Simulation summary

VSe [P63/mmc], on the lattice of VP by DFT (PBEsol) => bulk resistivity at room temperature 22.6 micro-ohm cm
defect chalcopyrite HgGa2Se4 by evGW0 => computed bandgap 2.24 eV; vs observed: band gap 1.95 eV (defect chalcopyrite, 298 K)
F6 Rb1 Ta1 [R-3, No. 148] by DD-r2SCANH with spin-orbit coupling => Eg^dir − Eg (DD-r2SCANH) 0.03 eV
As1 Ga1, -4.5% biaxial strain in the (001) plane, other dimensions held by PET-OMAD-S+D3(BJ) (machine-learned potential) => E_strained − E_unstrained 49.24 meV per atom, mean biaxial stress (tension positive) -8.885 GPa
In1 Ir1 Zn2 [Fm-3m, No. 225] by r2SCAN meta-GGA => magnetic moment per atom 0.00 μB/atom
CrSi2 [I4/mmm], V substituting for Cr, 1 in 9 by AM05 (remark: doubtful: it includes the strain energy of another functional's geometry) => ΔE_sub -0.05 eV
As2 Bi2 Ni3 [P-3m1, No. 164] by r2SCAN meta-GGA => enthalpy of formation -0.16 eV atom⁻¹
Ba1 Te3 Ti1 [P63/mmc, No. 194], +2% biaxial strain in the (0001) plane by r2SCAN meta-GGA => DOS near EF (about ±0.2 eV) 0.379 states/eV per atom, E_strained − E_unstrained 5.228 meV per atom, mean biaxial stress (tension positive) 1.290 GPa
CdCl2, sheet, +1% uniaxial strain in its plane, at right angles to a shortest lattice vector by SevenNet-0+D3(BJ) (machine-learned potential) (remark: without LO-TO splitting) => top zone-centre optical mode 201 cm⁻¹
Re3S2Br5 [R3] by r2SCAN meta-GGA => crystal density 5.33 g/cm3, decomposition energy ΔEd (compound minus competing phases) 12 meV per atom, E_coh 4.11 eV atom⁻¹
Ba3 Fe1 O7 Os1 [I4mm, No. 107], pH: 7 by a Pourbaix diagram (r2SCAN+U, with tabulated energies of ions and oxides) => thermodynamic driving force for aqueous decomposition at pH 7 and a potential of 1.23 V 0.42 eV atom⁻¹, proportion of atoms other than O and H forming aqueous or gaseous species at 1.23 V and pH 7 80 %, V(O-containing solid products)/V(parent) at pH 7, E = 1.23 V 0.1
Hg3 Li1, film, in (0001) orientation,, about 7 Å thick by AM05 (remark: doubtful) => DOS near EF (about ±0.2 eV) 0.413 states/eV per atom
C2 Cr1 O7 Rb3 [Cmmm, No. 65] by PBE+U => largest local moment 2.27 μ_B, μ0M 0.00 T, energy advantage of parallel spin alignment over the best alternative arrangement -122 meV per magnetic atom
Au3 Li3 Mg1 Pd1 [R-3m, No. 166] by PBEsol, harmonic => lowest non-acoustic phonon frequency at Γ using the PBEsol functional (negative values denote imaginary modes) 29 cm⁻¹, PBEsol wavenumber of the highest mode at q = 0 with no LO-TO correction 380 cm⁻¹, lowest cell-doubling zone-boundary phonon frequency from PBEsol (imaginary frequencies given as negative) 12 cm⁻¹, maximum phonon frequency (PBEsol) 413 cm⁻¹
AcCu5 [Cmcm] by r2SCAN meta-GGA => crystal density 9.10 g/cm3, decomposition energy ΔEd (compound minus competing phases) 44 meV per atom, E_coh 3.90 eV atom⁻¹, electronic DOS g(EF) 0.44 per eV per atom
Cl1 O3 Rb1 [R3m, No. 160] by PBE+D3 => enthalpy of formation -0.95 eV atom⁻¹; vs observed: formation enthalpy -392.4 kJ/mol, or -0.8134 eV/atom (298 K)
GaAlSb2 [P-4m2] by DFT (PBEsol) => bulk modulus B0 53 GPa
Ge1 Pt1 S1 [Pca21, No. 29] by r2SCAN+rVV10, averaged at 300 K => direction-averaged hole mass 0.42 m_e
Al1 In1 N3 Sc1 [P3m1, No. 156] by GW (G0W0@PBE) => computed bandgap 2.83 eV
In3 Te2 Tl1 [P3m1, No. 156] by r2SCAN+rVV10 => enthalpy of formation -0.27 eV atom⁻¹
B2 Mg1 O8 Sn4 [P-4, No. 81] by r2SCAN with independent particles and HSE06's gap, where absorption reaches 1 per μm (remark: by direct transitions alone, 0.35 eV above the indirect gap) => threshold energy hν for an absorption coefficient of 1 per micron 3.20 eV
Al1 As2 Ga1(11-20) surface [P3m1, No. 156], 10.1 Å film by DFT (PBE) => CBM depth below vacuum 3.91 eV
Ag1 Ni1 Sn2 [P-3m1, No. 164] by DFT (PBEsol) => bulk resistivity at room temperature 8.9 micro-ohm cm
In2 Li16 S7 [I4/mmm, No. 139] by r2SCAN meta-GGA => computed bandgap 0.00 eV